r2SCAN meta-GGA gives Ca3Ag2ZnPb3 (P-6m2, No. 187) a volume of 26.0 Å³ per atom.

r2SCAN meta-GGA gives LaCoOs3B4 (P-1, No. 2) a volume of 12.4 Å³ per atom.

r2SCAN+U+rVV10 predicts that ZnInI4Br (R3, No. 146) has a volume of 46.4 Å³ per atom.

HSE06 hybrid DFT predicts that K2O (Imma, No. 74) has a volume of 43.8 Å³ per atom. Experiment gives K2O (Fm-3m) a volume of 22.22 Å³/atom (diffraction).

DFT (PBE) predicts that B2 RuGa (Pm-3m, No. 221) has a volume of 14.0 Å³ per atom. As measured, RuGa (Pm-3m) has a volume of 13.64 Å³/atom (diffraction).

r2SCAN+rVV10 gives Ru2Cu (P-3m1) a volume of 13.1 Å³ per atom.

SevenNet-0 (machine-learned potential) predicts that cubic Ag2O (external pressure of 12 GPa) has a volume of 16.6 Å³ per atom. When Ag2O (Pn-3m) at ambient pressure is measured, the volume is 17.98 Å³/atom (diffraction).

HSE06 hybrid DFT predicts that KLi2YF6 (Fm-3m, No. 225) has a volume of 10.4 Å³ per atom.

DFT (PBE) gives LaIn3 (Pm-3m) a volume of 27.5 Å³ per atom.

HSE06+D3 gives LaBiS3 (Pnma, No. 62) a volume of 23.5 Å³ per atom.

DFT (PBEsol) predicts that L12 LaPd3 (under biaxial strain of -1.2% in the (001) plane) has a volume of 17.7 Å³ per atom. In experiments on unstrained LaPd3 (Pm-3m), the volume is 18.98 Å³/atom (diffraction).

r2SCAN meta-GGA predicts that CuPdPtS3 (P-4m2, No. 115) has a volume of 18.3 Å³ per atom.

r2SCAN meta-GGA gives RbSeO2F (P212121) a volume of 18.9 Å³ per atom.

r2SCAN meta-GGA predicts that MnPb8O (P3m1, No. 156) has a volume of 27.3 Å³ per atom.

r2SCAN+rVV10 gives TlSbAs4S2 (Pc) a volume of 25.3 Å³ per atom.

r2SCAN+U predicts that LiPdCrF6 (P4_2nm, No. 102) has a volume of 11.7 Å³ per atom.

DFT (PBE) predicts that Sc2GaAlN4 (R3m) has a volume of 10.3 Å³ per atom.

r2SCAN meta-GGA predicts that TaMnB4 (P6/mmm, No. 191) has a volume of 8.6 Å³ per atom.

HSEsol gives SrCa3S4 (R-3m) a volume of 23.5 Å³ per atom.

MS2 gives AlBN2 (R3m) (+1.5% biaxial strain in the (0001) plane) a volume of 8.3 Å³ per atom.

r2SCAN meta-GGA gives W3CoB4 (Pmm2) a volume of 9.8 Å³ per atom.

DFT (PBE) predicts that NaNCO (R3m, No. 160) (external pressure of 2 GPa) has a volume of 14.1 Å³ per atom. In the lab, NaNCO (R3m) at ambient pressure shows a volume of 13.93 Å³/atom (diffraction).

r2SCANh gives β-VTeO4 a volume of 13.5 Å³ per atom. When VTeO4 (P21/c) is measured, the volume is 13.41 Å³/atom (diffraction).

HSE06+D3 gives In3SeCl7 (P3m1, No. 156) a volume of 25.9 Å³ per atom.

DFT-LDA predicts that HfAu2In (Fm-3m) has a volume of 18.1 Å³ per atom. In the lab, HfAu2In (Fm-3m) shows a volume of 17.28 Å³/atom (diffraction).

vdW-DF-cx predicts that BiMoO4(IO3) (P3, No. 143) has a volume of 15.5 Å³ per atom.

r2SCAN+rVV10 gives Sr2BiI (R-3m, No. 166) a volume of 40.3 Å³ per atom.

r2SCAN+rVV10 predicts that Y5GeSi2 (Cmcm, No. 63) has a volume of 24.7 Å³ per atom.

r2SCAN meta-GGA predicts that AgAl (P-6m2, No. 187) has a volume of 16.4 Å³ per atom. As measured, AgAl (R-3m) has a volume of 17.18 Å³/atom (diffraction).

r2SCAN meta-GGA predicts that AgCu2SbTe4 (I-42m, No. 121) has a volume of 29.5 Å³ per atom.

PET-OMAD-S (machine-learned potential) gives YPtSb (F-43m) (at 2 GPa) a volume of 22.8 Å³ per atom. Measurements on YPtSb (F-43m) at ambient pressure find a volume of 23.05 Å³/atom (diffraction).

r2SCAN meta-GGA predicts that Ca5Pt3 (I4/mcm, No. 140) has a volume of 25.2 Å³ per atom.